Calculated properties

Calculations on layered LiCrO2 (R-3m) with GGA-PBE yield a shear modulus μ of 72 GPa and a modulus of elasticity of 180 GPa.

With GGA-PBEsol, we obtain for rock salt sodium bromide (Fm-3m, No. 225) a hole conductivity effective mass (directional harmonic mean) of 0.956 m_0, a Hill-averaged shear modulus GH of 12.12 GPa, a Hill Young's modulus EH of 30.62 GPa, a stiffness matrix element C11 of 45.61 GPa and a stiffness matrix element C12 of 9.48 GPa. As measured, it has a shear modulus of 11 GPa (cubic, 293 K, polycrystalline average calculated from single-crystal elastic data), a Young's modulus of 28 GPa (cubic, polycrystal, 293 K), a C11 of 38.7 GPa (rock-salt, single crystal, 293 K) and a C12 of 10.01 GPa (300 K).

With PET-OMat-S (machine-learned potential), we obtain for NiTe (P63/mmc) (on the lattice of PdTe) a lowest q = 0 optical phonon frequency ν_opt (minus sign if imaginary) of 33.55 cm^-1.

Calculations on Fe4B (P4/mbm, No. 127) with r²SCAN yield a site magnetic moment (max.) of 2.94 μB, a magnetisation μ0M of 2.17 T, a spin polarization ratio at the Fermi energy (absolute value) of 47 % and an energy by which FM order is favored over the best competing order of 179 meV per magnetic atom. In experiments on Fe4B (amorphous), the saturation magnetisation is 1.6 T (293 K, Metglas).

Calculations on Sr3Pb4Te7 (R3, No. 146) with r2SCAN+rVV10 yield a ρ_calc of 6.62 g cm⁻³, an energy above the lowest-energy combination of other phases of 18 meV/atom and an atomization energy per atom of 3.69 eV/atom.

With r²SCAN, we obtain for palmierite-type strontium orthovanadate (remark: without LO-TO splitting) a highest optical phonon frequency at Γ of 900 cm^-1.

With r²SCAN, we obtain for ScP5 (P2_1/m, No. 11) an E_f of -0.5 eV/atom.

Calculations on stannite CFTS with GGA-PBE yield a ρ_calc of 4.45 g cm⁻³, an energy above the lowest-energy combination of other phases of 49 meV/atom, an atomization energy per atom of 3.77 eV/atom and an electronic density of states at the Fermi level N(EF) of 0.11 per eV per atom. Experiment gives it a density of 4.4 g/cm³ (stannite).

With r2SCAN+rVV10 with independent particles and r2SCAN+rVV10's gap, where absorption reaches 1 per μm, we obtain for Ge2As2Te5 (P-3m1, No. 164) (remark: by direct transitions alone, 0.16 eV above the indirect gap) an E(α = 1 μm⁻¹) of 0.43 eV.

With GGA-PBEsol, we obtain for CuAu-ordered InGaSb2 (P-4m2, No. 115) a ρ_calc of 5.630 g cm⁻³, a nearest-neighbor distance averaged over all atoms of 2.707 Å, an avg. distance from Ga to its 4 NNs of 2.675 Å and an avg. distance from In to its 4 NNs of 2.801 Å.

Calculations on MgZn2N2 (Pmma, No. 51) with r²SCAN yield a ρ_calc of 5.15 g cm⁻³ and an atomization energy per atom of 3.15 eV/atom.

Calculations on Cd2BeSi2O7 (P-42_1m, No. 113) with an optimally tuned hybrid (PBE-based) yield a tuned percentage of short-range HF exchange of 33.3 % and a quadratic spread of the Wannier function used to tune the functional of 0.90 Å².

Calculations on Sc2PdPb (Fm-3m, No. 225) with GGA-PBE yield a ρ_calc of 7.90 g cm⁻³, an energy above the lowest-energy combination of other phases of 80 meV/atom, an atomization energy per atom of 4.30 eV/atom and an electronic density of states at the Fermi level N(EF) of 0.89 per eV per atom.

With LDA, we obtain for a (010) slab of M'-yttrium tantalate (P2/c, No. 13) (16.3-Å-thick slab) (remark: doubtful: it includes the strain energy of another functional's geometry) a surface energy of 1.0 J/m².

With r2SCAN+rVV10, we obtain for Cd2SeCl2 (P3m1) (remark: or more) a hole effective mass in the heaviest direction of 50 m_0.

Calculations on CsPb2Br5 (P4/mbm, No. 127) with r2SCAN+rVV10 yield a ρ_calc of 5.68 g cm⁻³, an energy above the lowest-energy combination of other phases of 11 meV/atom and an atomization energy per atom of 3.13 eV/atom.